DFT results

According to HSE06, WRuAl [P3112, No. 151] (on the lattice of WCuAl) has a N(E) within ~0.2 eV of EF of 0.491 states/eV per atom. At the r²SCAN level, LiBaB3S6 [Cc] (remark: signs depend on the cell's orientation) shows a piezoelectric charge constant (d31) of -1.8 pC/N, a piezoelectric charge constant (d32) of 0.3 pC/N, a piezoelectric charge constant (d33) of -1.5 pC/N and a piezoelectric charge constant (d35) of 1.8 pC/N. According to PBEsol, Ba2CaSnSe3S [Pm, No. 6] (remark: doubtful) has a CBM effective mass of 0.43 m_e. At the r2SCAN+rVV10 level, Rb2HgSe2 [Ibam, No. 72] shows a m*h,a of 1.8 m_e, an effective mass of holes in the b direction of 2.6 m_e and a c-axis hole mass mh,c of 2.8 m_e. According to r²SCAN, Cu4FeS4 [I-42m, No. 121] has a NN Fe–S separation of 2.28 angstrom and a NN Cu–S separation of 2.29 angstrom. At the HISS level, NiAs-type PtSn [P63/mmc] shows an average volume per atom of 19.9 Å3/atom. Measurements on it find a volume of 19.91 Å³/atom (diffraction). According to r2SCAN+rVV10, the tetragonal ZnSiAs2(100)/tetragonal ZnGeAs2(100) interface, lattice match 3 (remark: not checked against measurements) has a VBM of ZnSiAs2 relative to ZnGeAs2 of -0.24 eV and a CBM of ZnSiAs2 relative to ZnGeAs2 of 0.49 eV. At the WC level, anatase TiO2 (-2% biaxial strain in the (001) plane) shows an average volume per atom of 11.3 Å3/atom. Experiment gives unstrained TiO2 (I41/amd) a volume of 12.01 Å³/atom (diffraction). According to r2SCAN+U+rVV10, NaTlMoBr6 [P-31c] has a size of the spin moment per thallium atom with spin-orbit interaction included of 0.21 μ_B and a size of the spin moment per molybdenum atom with spin-orbit interaction included of 2.23 μ_B. At the r²SCAN level, non-crystalline Ga–Si–W–Zn–O (12.6 at.% Ga, 9.8 at.% Si, 7 at.% W, 5.6 at.% Zn and 65 at.% O) (remark: a learned potential made the glass) shows a DC dielectric constant of 7.97. According to r²SCAN, WCrP [Pnma, No. 62] has a worst-axis ρ0λ of 57.6 ×10⁻¹⁶ Ω m². At the SevenNet-l3i5+D3(BJ) (machine-learned potential) level, Li2TlPO4 [I-42m, No. 121] shows a VRH shear modulus G of 9.99 GPa, a polycrystalline Young's modulus (Hill) of 28.43 GPa, an elastic stiffness coefficient c11 of 92.42 GPa, an elastic stiffness coefficient c12 of 68.74 GPa, an elastic stiffness coefficient c13 of 36.71 GPa and an elastic stiffness coefficient c33 of 89.52 GPa. At the HSE06 level, C7H9CuMo3N5O10 [P21/m, No. 11] shows a calculated band gap of the monolayer of 3.09 eV. According to r²SCAN, Hf2Ti3In [Pmc21] has a ΔHf of -0.05 eV/atom. According to r²SCAN, Li5Ga4 [P-3m1, No. 164] has a room-temperature resistivity of 12.4 uOhm cm. According to r2SCAN+rVV10, Pm6ZnS4 [Cmcm, No. 63] has a density ρ of 6.43 g/cm3, a signed distance to the hull of all other phases (positive above) of -4 meV per atom and a Fermi-level density of states of 0.49 per eV per atom. According to r²SCAN, the Dy3U2Ru4 (1 0 9) surface [I4/mmm, No. 139] has a workfunction of 3.51 eV. At the r2SCAN with spin–orbit coupling level, C10H11AuIN3 [P-1] shows a valence-band spin-splitting energy of 0.00 meV, a VB spin-splitting coefficient α of 0.00 eV Å, a spin splitting of the conduction band of 0.00 meV and a spin-splitting parameter α of the conduction band of 0.00 eV Å. At the r²SCAN level, YCuO3 [Pnma] (at 300 K) shows a lattice contribution to the thermal conductivity parallel to a of 6.1 W m-1 K-1, a lattice contribution to the b-axis thermal conductivity of 14 W m-1 K-1 and a lattice part of the thermal conductivity along c of 8.6 W m-1 K-1. At the r2SCAN with HSE06 band edges level, F_i in trirutile Li2GeF6 shows an unpaired-spin count for q = +1 of 0.00, an unpaired-spin count for q = 0 of 1 and an unpaired-spin count for q = -1 of 0.00. According to r2SCAN+rVV10, ferroelectric SrBi2Nb2O9 (partner: Ag(001), face: (1 0 0)) has a work of adhesion to Ag(001) (r2SCAN+rVV10) of 0.90 J m⁻². According to r²SCAN, CuPd2O5 [C2/c, No. 15] has a CBM effective mass of 1.50 m_e. According to r2SCAN+rVV10, C9H9NO2 [P-1, No. 2] has a calculated minimum direct energy gap of 3.18 eV. According to r2SCAN+rVV10, C16H8N2 [P-1, No. 2] has an energy separation between the two highest valence bands of 1.12 eV.